DFT results

[DFT (LDA)] rock-salt TiN (Fm-3m), (001) surface, 12.8 Å film: density of states within about 0.2 eV of the Fermi level = 0.370 states/eV per atom
[DFT-PBEsol] CN₃Zr₄ (No. 221), fixed Ti₄CN₃ cell: density of states within about 0.2 eV of the Fermi level = 0.234 states/eV per atom
[DFT-PBEsol] Ru-Al compound RuAl₆ (No. 148): density of states within about 0.2 eV of the Fermi level = 0.269 states/eV per atom, shear modulus (Hill average) = 69.34 GPa, Young's modulus (Hill average) = 174.9 GPa, elastic constant C11 = 220.0 GPa, elastic constant C12 = 96.44 GPa, elastic constant C13 = 67.64 GPa
[DFT-r2SCAN] alpha-B₂Mo (No. 191), pressurized to 10 GPa: density of states within about 0.2 eV of the Fermi level = 0.453 states/eV per atom, mean Fermi velocity = 6.993 10⁵ m/s
[DFT-PBEsol] niobium phosphide (NbP) (No. 187): density of states within about 0.2 eV of the Fermi level = 0.254 states/eV per atom, mean Fermi velocity = 3.148 10⁵ m/s, Drude plasma energy (mean over directions) = 2.263 eV, Drude plasma energy (in the basal plane) = 1.993 eV, Drude plasma energy (along c) = 2.725 eV, resistivity times mean free path, ρλ (mean over directions) = 39.30 10⁻¹⁶ Ω m²
[DFT (LDA)] Ag-Al compound AgAl₃ (No. 65): density of states within about 0.2 eV of the Fermi level = 0.353 states/eV per atom, mean Fermi velocity = 10.68 10⁵ m/s
[DFT-PBEsol] YNi2P2 (I4/mmm): density of states within about 0.2 eV of the Fermi level = 0.298 states/eV per atom, shear modulus (Hill average) = 93.59 GPa, Young's modulus (Hill average) = 235.4 GPa, elastic constant C11 = 289.1 GPa, elastic constant C12 = 71.71 GPa, elastic constant C13 = 117.7 GPa
[DFT-PBEsol] AlB2-type MgB2 (P6/mmm), at 20 GPa: density of states within about 0.2 eV of the Fermi level = 0.219 states/eV per atom, mean Fermi velocity = 8.793 10⁵ m/s, Drude plasma energy (mean over directions) = 7.600 eV, Drude plasma energy (in the basal plane) = 7.591 eV, Drude plasma energy (along c) = 7.619 eV, resistivity times mean free path, ρλ (mean over directions) = 8.163 10⁻¹⁶ Ω m²; vs measured: MgB2 (P6/mmm): plasma energy = 6.3 eV (roughly, along c, from the spectral weight below 1.7 eV, at room temperature, by ellipsometry and reflectivity, on a single crystal); MgB2 (P6/mmm) at ambient pressure: plasma energy = 6.3 eV (in the basal plane, 295 K, ellipsometry and reflectivity)
[DFT-PBEsol] Ni-Ag-Ru compound NiAgRu₂ (No. 139): density of states within about 0.2 eV of the Fermi level = 1.250 states/eV per atom, mean Fermi velocity = 3.526 10⁵ m/s, shear modulus (Hill average) = 81.49 GPa, Young's modulus (Hill average) = 219.9 GPa, elastic constant C11 = 344.0 GPa, elastic constant C12 = 217.4 GPa
[DFT-PBEsol] Hf-Rh compound HfRh₃ (No. 221), pressurized to 5 GPa: density of states within about 0.2 eV of the Fermi level = 0.828 states/eV per atom, mean Fermi velocity = 4.513 10⁵ m/s, melting point = 2524 K; vs measured: HfRh3 (Pm-3m) at ambient pressure: melting point = 2278 K (quoted from Okamoto's review of the experimental Hf-Rh phase diagram)
[DFT-PBEsol] Ge₂Si₂TaW (No. 123): density of states within about 0.2 eV of the Fermi level = 0.247 states/eV per atom, shear modulus (Hill average) = 155.5 GPa, Young's modulus (Hill average) = 368.4 GPa, elastic constant C11 = 324.3 GPa, elastic constant C12 = 143.5 GPa, elastic constant C13 = 99.23 GPa
[DFT (LDA)] potassium sodium germanide (KNaGe₇) (No. 156), (11-20) face, 12.6 Å thin film: density of states within about 0.2 eV of the Fermi level = 0.265 states/eV per atom
[DFT-PBEsol] Au: density of states within about 0.2 eV of the Fermi level = 0.284 states/eV per atom, mean Fermi velocity = 13.34 10⁵ m/s, shear modulus (Hill average) = 23.79 GPa, Young's modulus (Hill average) = 68.29 GPa, elastic constant C11 = 194.1 GPa, elastic constant C12 = 167.7 GPa; vs measured: shear modulus = 27 GPa (fcc), Young's modulus = 78 GPa (293 K), C11 = 186 GPa (fcc, single crystal, 298 K), C12 = 162 GPa (fcc)
[rev-vdW-DF2] ordered Hf₀.₅Zr₀.₅SeTe (No. 12): density of states within about 0.2 eV of the Fermi level = 0.151 states/eV per atom, shear modulus (Hill average) = 20.52 GPa, Young's modulus (Hill average) = 49.70 GPa
[DFT-PBEsol] ruthenium nickel silicide (RuNiSi₂) (No. 123): density of states within about 0.2 eV of the Fermi level = 0.344 states/eV per atom, mean Fermi velocity = 4.762 10⁵ m/s, shear modulus (Hill average) = 80.60 GPa, Young's modulus (Hill average) = 217.2 GPa, elastic constant C11 = 351.5 GPa, elastic constant C12 = 174.7 GPa
[DFT (LDA)] iridium selenide (IrSe₂) (No. 136): density of states within about 0.2 eV of the Fermi level = 1.106 states/eV per atom